DFT results

Compound & Symmetry & System & Theory & Remark & Result & measured \\
\hline
Zn4Te3Se & P-43m & Li on Zn's site & r2SCAN+rVV10 with HSE06 band edges & - & (0/1-) charge transition level above the VBM 0.08 eV; (0/1-) charge transition level below the CBM 2.00 eV & - \\
trigonal Cl6 Cs1 Li1 Pu1 & P$\bar{3}$1c, No. 163 & - & r2SCAN+rVV10 & - & ΔE$_{hull}$ 45 meV atom⁻¹; cohesive energy E$_{c}$ 3.76 eV per atom; crystal density 3.32 g/cm^3; energy of formation including the spin-orbit interaction -2.214 eV per atom & - \\
BaPdO3 & P63mc & electrons & HSE06 with spin–orbit coupling & - & maximum PF/τ at 300 K 19 ×10¹⁰ W/(m K² s); maximum PF/τ at 600 K 30 ×10¹⁰ W/(m K² s); maximum PF/τ at 900 K 34 ×10¹⁰ W/(m K² s) & - \\
Cu3Zn(OH)6Cl2 & R-3m & - & r2SCAN and HSE06 & - & low-frequency dielectric constant 7.1 & - \\
ScTiRu2 & P4/mmm & - & r2SCAN & - & V/N 15.3 A^3/atom & - \\
orthorhombic B4 Ti3 Zn1 & Pmmm, No. 47 & - & r2SCAN & - & magnetic moment 0.00 Bohr magnetons per atom & - \\
tetragonal Ag2 La2 O2 Se1 Te1 & P4mm, No. 99 & F replacing Se, in the growth regime where the defect forms most readily & r2SCAN with HSE06 band edges & - & defect formation energy ΔH$_{D}$,q (q = +1, E$_{F}$ = E$_{V}$) 1.42 eV; defect formation energy ΔH$_{D}$,q (q = 0, E$_{F}$ = E$_{V}$) 2.31 eV; defect formation energy ΔH$_{D}$,q (q = -1, E$_{F}$ = E$_{V}$) 3.21 eV & - \\
Ag2HgSiTe4 & I-42m & at 300 K & r2SCAN+rVV10 & - & heat-carrier mean free path (median) 10 nm; thermal-conductivity-weighted median phonon group velocity 1.1 km s⁻¹; median phonon scattering time for heat-carrying modes 7.8 ps & - \\
orthorhombic Ge5 Sn1 & Imm2, No. 44 & +1.5% equibiaxial strain in (010) & LDA & - & minimum optical phonon frequency ω$_{min}$ at the Γ point (imaginary modes negative) 66.64 cm⁻¹ & - \\
BaZnO & P4/nmm & - & r2SCAN & - & calculated E$_{g}$ 0.00 eV & - \\
triclinic Nd1 O6 Sb1 Ti1 & P$\bar{1}$, No. 2 & gap: HSE06, wavelength: 589, thickness: 500 & an independent-particle absorption spectrum (r2SCAN, shifted to HSE06's gap) & 4f levels left out & calculated absorption onset offset E$_{onset}$ − E$_{g}$ 0.42 eV; real part of the complex refractive index at 589 nm 2.05; birefringence value (Δn) at λ = 589 nm 0.096 & - \\
trigonal Cl6 Na1 Pu1 V1 & P$\bar{3}$1c, No. 163 & - & r2SCAN+U+rVV10 & - & enthalpy of formation -2.05 eV per atom & - \\
orthorhombic O23 Rb6 Si10 & Amm2, No. 38 & - & r2SCAN & - & magnetic moment 0.00 Bohr magnetons per atom & - \\
CaO$_{2}$(001) [I4/mmm]/ZrO$_{2}$(100) [Pca2$_{1}$] junction & - & - & r2SCAN+rVV10 with HSE06 band edges & - & valence-band offset (CaO$_{2}$ minus ZrO$_{2}$) 0.774 eV & - \\
trigonal Cd2 Mg1 S2 Te1 & P3m1, No. 156 & - & LDA & - & V/N 26.0 A^3/atom & - \\
tetragonal Au2 Nb3 & I4/mmm, No. 139 & +1.2% equibiaxial strain in (001) & r2SCAN & - & minimum optical phonon frequency ω$_{min}$ at the Γ point (imaginary modes negative) 90.34 cm⁻¹ & - \\
In2V2O7 & Cm & - & r2SCAN+U & - & NN V–O separation 1.74 Å; NN In–O separation 2.11 Å & - \\
NdGaO3 & Pnma & - & r2SCAN & - & Nd phonon band center 139 cm⁻¹; Ga phonon band center 241 cm⁻¹; O phonon band center 420 cm⁻¹ & - \\
cubic O3 Rb2 Sn2 & I2$_{1}$3, No. 199 & - & r2SCAN+rVV10 & - & V/N 22.5 A^3/atom & O3 Rb2 Sn2 (R-3m): volume = 23.07 Å³/atom (diffraction) \\
Ga0.625In0.375N/Ga0.8125In0.1875N interface, pseudomorphic on Ga0.625In0.375N(0001) & - & - & HSE06 with spin–orbit coupling & this method failed a lab check: barrier for holes & valence-band offset (Ga0.625In0.375N minus Ga0.8125In0.1875N) 0.103 eV & - \\
monoclinic Al2 Ca1 O4 & P2$_{1}$/m, No. 11 & - & HSE06 & - & calculated E$_{g}$ 6.91 eV & - \\
rhombohedral Mn2 O3 & R$\bar{3}$, No. 148 & - & r2SCAN+U & - & hole effective mass m$_{h}$* in the (001) plane 2.8 m₀; c-axis hole mass m$_{h}$,c 22 m₀ & - \\
Y$_{2}$BiO$_{2}$(103) [I4/mmm] on a CuAl$_{2}$(101) [I4/mcm] substrate & - & - & r2SCAN+rVV10 & - & W$_{sep}$ 1.41 J/m^2; smallest cross-interface atomic separation 1.78 Å; contact potential difference -0.773 eV & - \\
monoclinic Pt2 Se3 Te1 & C2/m, No. 12 & conduction-band electrons & r2SCAN with spin–orbit coupling & The undoped crystal's own electrons and holes change the coefficient by 10 μV/K or more up to 10¹⁹ per cm³ at 300 K, up to 10²⁰ at 600 K and up to 10²⁰ at 900 K, and the second set's often at heavier doping and lower temperature too. Those values hang on the gap, and on giving electrons and holes the same relaxation time. r2SCAN usually makes a gap too narrow. HSE06 gives these bands a gap of 0.30 eV & (S²σ/τ)_max at T = 300 K subject to abs(S) ≥ 100 μV/K 11 ×10¹⁰ W/(m K² s) & - \\